Calculated properties

SrDy2O4 (Pnma, orthorhombic) by r2SCAN => elastic shear modulus 69 GPa, modulus of elasticity in tension 175 GPa
Nd5Bi3 (P6_3/mcm, hexagonal) by r2SCAN+rVV10 => compression modulus 61 GPa
BaMg5Bi4 (P-3m1, trigonal) by r2SCAN and r2SCAN+rVV10 => static k value 23.5
I4_1/amd HfSiO4(100)/P6_3/mmc WSe2(0001) heterojunction by r2SCAN+rVV10 with HSE06 band edges => ΔE_v (HfSiO4 relative to WSe2) -3.97 eV, ΔE_c (HfSiO4 relative to WSe2) 1.90 eV
CaLu2O4 (Pnma, orthorhombic) by r2SCAN => phonon contribution to the Helmholtz free energy (T = 50 K) 55 meV/atom, phonon contribution to the Helmholtz free energy (T = 100 K) 53 meV/atom, phonon contribution to the Helmholtz free energy (T = 200 K) 41 meV/atom, phonon contribution to the Helmholtz free energy (T = 298 K) 22 meV/atom, phonon contribution to the Helmholtz free energy (T = 600 K) -77 meV/atom, phonon contribution to the Helmholtz free energy (T = 1000 K) -265 meV/atom
Mg2HgTe3 (P3m1) by r2SCAN+rVV10 => mass density 5.17 g/cm3, energy above the lowest-energy combination of other phases 8 meV/atom, atomization energy per atom 2.70 eV atom⁻¹
SrGdAgS3 (C2/m, monoclinic), 155Gd Mössbauer spectrum by r2SCAN => Gd isomer shift relative to the SmPd3 source 0.52 mm/s, signed quadrupole coupling constant (QCC) of Gd 0.76 mm/s, V_zz at the Gd nucleus 1.72 ×10²¹ V/m², Gd-site field-gradient asymmetry parameter 0.82
Hf5TiS6 (P-62m), +1% biaxial strain in the (0001) plane by PET-OMAD-S (machine-learned potential) (remark: without LO-TO splitting) => highest-frequency Γ mode without LO–TO splitting 363 cm^-1
Ag2CdSnTe3S (Cm, monoclinic), valence-band holes by r2SCAN with spin–orbit coupling (remark: The undoped crystal's own electrons and holes change the coefficient by 10 μV/K or more up to 10¹⁸ per cm³ at 300 K, up to 10¹⁹ at 600 K and up to 10²⁰ at 900 K, and the second set's often at heavier doping and lower temperature too. Those values, of which some even have their sign reversed, hang on the gap, and on giving electrons and holes the same relaxation time. r2SCAN usually makes a gap too narrow. HSE06 gives these bands a gap of 0.57 eV) => thermopower at 300 K for a doping level of 1e+18 cm⁻³ 369 μV K⁻¹, thermopower at 300 K for a doping level of 1e+19 cm⁻³ 213 μV K⁻¹, thermopower at 300 K for a doping level of 1e+20 cm⁻³ 108 μV K⁻¹, thermopower at 300 K for a doping level of 1e+21 cm⁻³ 58 μV K⁻¹
beta-CaSiO3 (P-1, triclinic), nitrogen-on-oxygen substitution, 2i Wyckoff site with reduced coordinates (0.27, 0.32, 0.28) by r2SCAN with HSE06 band edges => zero-phonon line for electron capture in charge state 0 3.83 eV, reorganisation energy λ for electron capture by a centre of charge 0 1.48 eV, mean phonon energy E_ph for capture of an electron by the 0 charge state 81 meV, lower-bound Huang-Rhys factor for capture of an electron by the defect with charge 0 18.2, emission maximum assuming radiative electron capture by a center of charge 0 2.35 eV
K2GeSe2S (P-1) by r2SCAN+rVV10 => ΔE_hull 0.0 meV/atom, atomization energy per atom 3.44 eV atom⁻¹, mass density 3.16 g/cm3
C15H15Hf (P6_3/m, hexagonal) by r2SCAN+rVV10 shifted to the HSE06 gap => static refractive index n(0) 1.93, electronic contribution to the dielectric constant 3.73, 589 nm refractive index 1.99, long-wavelength birefringence 0.001, birefringence Δn at 589 nm 0.003, E_onset (direct absorption, α = 1/μm) 3.20 eV
anatase (TiO2) by RPA@r2SCAN => relative total energy (Pbcn phase taken as zero) 9.51 meV/atom
Mg3HgS2Cl4 (C2/m) by r2SCAN+U, scaled to measurement => Mn²⁺ emission energy (r2SCAN+U) 1.64 eV
amorphous Al0.41La0.3Y0.21Hf0.08Ox by r2SCAN+rVV10 (remark: a learned potential made the glass; this method failed its lab check; its conductivities tend to be low) => κ_AF(300 K) 0.800 W m⁻¹ K⁻¹, coefficient of thermal diffusivity at 300 K 0.355 mm²/s
amorphous Al40Ta37Zr18Si5 oxide by r2SCAN+rVV10 (remark: a learned potential made the glass) => average Al Born effective charge Z* 3.08 e, average O Born effective charge Z* -2.20 e, average Si Born effective charge Z* 3.63 e, average Ta Born effective charge Z* 5.54 e, average Zr Born effective charge Z* 5.00 e
Li2Si (R-3m, rhombohedral) by r2SCAN => V/N 16.8 Å3/atom
LaNiO2(O2) (P-1, triclinic) by r2SCAN+U => averaged La self-IFC 153 N/m, averaged Ni self-IFC 426 N/m, averaged O self-IFC 209 N/m
famatinite Cu3SbS4, cobalt-on-antimony substitution, 1 of 4 replaced by PBEsol => substitution energy E_sub -0.16 eV
monoclinic ZnAs2, temperature: 600 K by r2SCAN => lattice thermal conductivity (k_L) 4.8 W m⁻¹ K⁻¹, isotopically pure lattice thermal conductivity 4.9 W m⁻¹ K⁻¹, lattice thermal conductivity at a grain size of 100 nm 2.6 W m⁻¹ K⁻¹, phononic thermal diffusivity 2.8 mm²/s, C_V 1.75 MJ/(m³ K), heat-capacity-weighted anharmonic linewidth (% of frequency) 2.4
CH3O3PPb (R-3, rhombohedral) by r2SCAN => r2SCAN band gap without spin-orbit coupling 4.75 eV
Ni5Si (Cmmm, orthorhombic) by PBEsol => D(E) averaged from about 0.2 eV below to about 0.2 eV above E_F 1.194 states/eV per atom, spin polarisation near the Fermi level -19.57 %, largest on-site spin moment 0.134 μB
RbSnS4 (P2_1/c, monoclinic) by an optimally tuned hybrid (PBE-based, with a spin-orbit correction) => excess of the minimum direct energy gap over E_g as predicted by the optimally tuned hybrid 0.05 eV
β-TeO3 by PBEsol => V/N 11.7 Å3/atom [expt.: volume 11.27 Å³/atom (diffraction)]